We ran PBE+D3(BJ) on trigonal ZnSiN2 (zinc silicon nitride) (space group P3m1, No. 156) and found that its volume is 10.6 Å³ per atom. We ran r2SCAN on orthorhombic BaAcAgO3 (space group Imm2, No. 44) and found that its energy of formation is -2.41 eV per atom. We ran r2SCAN on orthorhombic BeSbAs (space group Pna21, No. 33) and found that its static permittivity is 11.7. When cubic LiPt6Sb (space group Fm-3m, No. 225) is calculated with r2SCAN, the calculated band gap is 0.00 eV. When Ti2CN (space group Cmmm) is calculated with GFN1-xTB (tight binding), the volume is 9.5 Å³ per atom. We ran a learned potential, quasi-harmonic to first order, on a structure that the potential relaxed and DFT didn't on Ti5GaSb2 (space group I4/mcm) and found that its mean linear thermal expansion at 300 K by a learned potential is 9.8 10⁻⁶/K, its mean linear thermal expansion from 300 to 1000 K by a learned potential is 10.3 10⁻⁶/K, its mean Grüneisen parameter at 300 K by a learned potential is 1.61, its thermal pressure coefficient at 300 K by a learned potential is 3.51 MPa/K, its thermal expansion along a at 300 K by a learned potential is 7.6 10⁻⁶/K and its thermal expansion along b at 300 K by a learned potential is 7.6 10⁻⁶/K. We ran PET-OMat-S (machine-learned potential) on tetragonal TiRu2Ta (space group P4/mmm, No. 123) and found that its lowest optical phonon at the zone centre (negative if imaginary) is 128.6 cm⁻¹. We ran r2SCAN on ZrTi3N4 (space group P4/mmm) and found that its volume is 10.2 Å³ per atom. When a neutral O interstitial defect in trigonal selenium (27-atom supercell, referenced to the pure elements) is calculated with PBE+D3 (remark: doubtful: it includes the strain energy of another functional's geometry), the defect formation energy is 0.11 eV. We ran r2SCAN on cubic PtGe2 (platinum digermanide) (space group Fm-3m, No. 225) and found that its net moment is 0.00 μB per atom. When monoclinic BeSnF4 (space group P21/m, No. 11) is calculated with r2SCAN+rVV10, the exfoliation energy is 23.4 meV/Å². When orthorhombic MnWN2 (space group Pbcm, No. 57) is calculated with r2SCAN, the density is 10.91 g/cm³ and the cohesive energy is 5.82 eV/atom. We ran r2SCAN+rVV10 on orthorhombic CsMn2PO (space group Cmcm, No. 63) and found that its largest atomic moment is 3.64 μB, its magnetisation is 0.00 T and its lead of parallel spins over the best other order is -456 meV per magnetic atom. When rhombohedral Ti2Be2C3 (01-15) (space group R-3m, No. 166) is calculated with PET-MAD, on a structure that it relaxed and DFT didn't, the adsorption energy of Cl by a learned potential, which relaxed the structure is -0.63 eV, the adsorption energy of OH by a learned potential, which relaxed the structure is 0.01 eV and the adsorption energy of Cl less that of OH by a learned potential, which relaxed the structure is -0.64 eV. When TiP2 (space group Pnma) is calculated with r2SCAN, the bulk modulus is 137 GPa. When MnFe3Co4P4 (space group Pm) is calculated with PBEsol, the net moment is 0.73 μB per atom. Experimentally, HfSiO4 (I41/amd) has a volume of 10.73 Å³/atom (diffraction). When hafnon (hafnium silicate) is calculated with r2SCAN, the volume is 10.8 Å³ per atom. When Heusler ScPd2Al (space group Fm-3m, No. 225) is calculated with PBEsol, the density is 7.538 g/cm³, the mean distance to the nearest neighbour is 2.731 Å, the lattice constant a is 6.307 Å and the mean distance from the Sc site to its 8 nearest neighbours is 2.731 Å. When tetragonal SrFe2PdO5 (space group P4/mbm, No. 127) is calculated with r2SCAN, the net moment is 0.00 μB per atom. We ran r2SCAN on Sr2OsO5 (space group C2/c) and found that its largest altermagnetic splitting is 0.19 eV, its mean altermagnetic splitting is 0.045 eV and its lead of the best altermagnetic order over the best other is 2.9 meV per magnetic atom. When Rb2DyCuSe3 (space group R-3m) is calculated with HSE06 (remark: 4f levels left out), the calculated least direct gap is 1.64 eV. Experimentally, MgSiN2 (Pna21) has a smallest direct gap of 6.35 eV (film, optical transmittance). We ran r2SCAN on chalcopyrite magnesium silicon nitride and found that its calculated least direct gap is 4.28 eV. When cubic IrSn (space group Pm-3m, No. 221) is calculated with PBE, the net moment is 0.00 μB per atom. We ran r2SCAN on LiAl2H (space group P4/nmm) and found that its density is 2.00 g/cm³, its cohesive energy is 2.87 eV/atom and its states at Fermi level is 0.223 per eV per atom.